HSE06 run on BaLu2O4 in Pnma finished: theoretical band-gap energy = 4.69 eV
r2SCAN shifted to the HSE06 gap+SOC run on ordered CsYTe₁.₅Se₀.₅ in No. 156 finished: n∞ = 2.43, high-frequency dielectric constant = 5.93, real refractive index (589 nm) = 2.72, double refraction at long wavelengths = 0.091, birefringence (λ = 589 nm) = 0.192, absorption threshold for vertical transitions at α = 1 μm⁻¹ = 2.57 eV
r2SCAN run on ZrRh₂In₂ in No. 164 finished: absorption cross section per unit volume of a small sphere in water from 400 to 700 nm = 15 μm²/μm³, absorption cross section per unit volume of a small sphere in water from 700 to 1350 nm = 7.1 μm²/μm³
r2SCAN with HSE06 band edges run on Ag2Ta4O11 in R-3c, Ta vacancy, site 6b at 0 0 0, in equilibrium with the phases into which the crystal would decompose finished: E_form (EF at midgap) = 3.10 eV
r2SCAN run on BaCaIrGa in No. 160 finished: cell parameter a = 4.321 Å, c-axis lattice parameter = 24.31 Å, crystallographic density Dx = 5.569 g/cm3, mean nearest-neighbor separation = 2.851 Å
r2SCAN run on KBa₂AcF₈ in No. 119 finished: ΔE_hull = 9 meV atom⁻¹, cohesive energy (E_coh) = 5.40 eV atom⁻¹, crystallographic density Dx = 5.02 g/cm3, ΔHf (incl. SOC) = -4.107 eV atom⁻¹
r2SCAN run on RbTl₂BiF₆ in No. 14 finished: formation energy per atom = -2.37 eV atom⁻¹
r2SCAN with HSE06 band edges run on Bi₂WO₆ in No. 29, Oᵢ finished: transition level ε(1+/2+) measured from the VBM = 0.78 eV, transition level ε(1+/2+) measured down from the CBM = 2.58 eV, transition level ε(0/1+) measured from the VBM = 1.17 eV, transition level ε(0/1+) measured down from the CBM = 2.19 eV, transition level ε(2-/0) measured from the VBM = 1.68 eV, transition level ε(2-/0) measured down from the CBM = 1.67 eV
r2SCAN run on ZrCuAgAl in No. 216 finished: absorption cross section per unit volume of a small sphere in water from 400 to 700 nm = 15 μm²/μm³, absorption cross section per unit volume of a small sphere in water from 700 to 1350 nm = 7.0 μm²/μm³
r2SCAN run on MnNi₃ in No. 166 finished: average volume per atom = 11.2 A^3/atom [expt.: MnNi3 (Pm-3m): volume = 11.60 Å³/atom (diffraction)]
r2SCAN run on Na3RhH6 in Pnma finished: root-mean-square displacement of Na along one axis at 298 K = 0.150 Å, root-mean-square displacement of Rh along one axis at 298 K = 0.099 Å, root-mean-square displacement of H along one axis at 298 K = 0.195 Å
r2SCAN+rVV10 run on film of P6₃22 BaAl₂O₄(0001) on P2₁/c La₂Si₂O₇(001) finished: work of separation = 2.00 J m-2, shortest nearest-neighbour distance across the interface = 1.75 Å, interface dipole Δ = -0.18 eV
r2SCAN+rVV10 run on Ba2PdS3 in Immm finished: C44 = 20.9 GPa, C55 = 18.3 GPa, C66 = 32.9 GPa
r2SCAN+rVV10 run on AuBS2 in C2/c finished: band gap pressure coefficient = -134 meV/GPa, theoretical change in band gap per unit volumetric strain = 2.40 eV, theoretical volume deformation potential of the minimum direct band gap = 3.09 eV, modulus of hydrostatic compression = 17.9 GPa
PBEsol run on ScHfYTi₅ in No. 38 finished: density of states N(E) averaged over approximately EF ± 0.2 eV = 0.945 states/eV per atom
r2SCAN run on Tm₃Mn₃Ga₂Si in No. 189 finished: formation energy per atom = -0.56 eV atom⁻¹